First-principles data

| formula | space group | system | functional | result | measured |
|---|---|---|---|---|---|
| AuCu3-type lanthanum tristannide | - | - | r²SCAN+rVV10 | atomic volume 27 Å³ per atom | volume 27.34 Å³/atom (diffraction) |
| Mn3In2Br8 | C2/m | - | r²SCAN+U+rVV10 | largest sphere-integrated spin magnetisation 4.54 μ_B | - |
| BaRhO6I | P312 | +6.75% shear, axes [11-20] and [0001] | DFT (PBEsol) | E_strain 6.766 meV/atom; shearing stress 1.982 GPa | - |
| Mn3Sb2O4I4 | Cmce | - | r²SCAN+U+rVV10 | hole effective mass along a 1.2 m₀; hole mass parallel to the c-axis 27 m₀ | - |
| LiZn3F8 | Cm | - | r2SCAN meta-GGA | D(E_F) 0.26 per eV per atom | - |
| YPtSb | F-43m | temperature: 300 | derived from AMSET without the carriers' screening of phonons (r²SCAN's bands fitted to HSE06's, with spin-orbit coupling), and from the phonons' Boltzmann equation (r²SCAN) | ZT_max (p-type, T = 900 K, κ_ph scaled from 300 K) 1.83 | - |
| In2(CN2)3 | R-3c | at a temperature of 600 K | r2SCAN meta-GGA | volumetric specific heat at constant volume 2.41 MJ/(m³ K) | - |
| MgHfCoIr | F-43m | - | r2SCAN meta-GGA | K_0 154 GPa | - |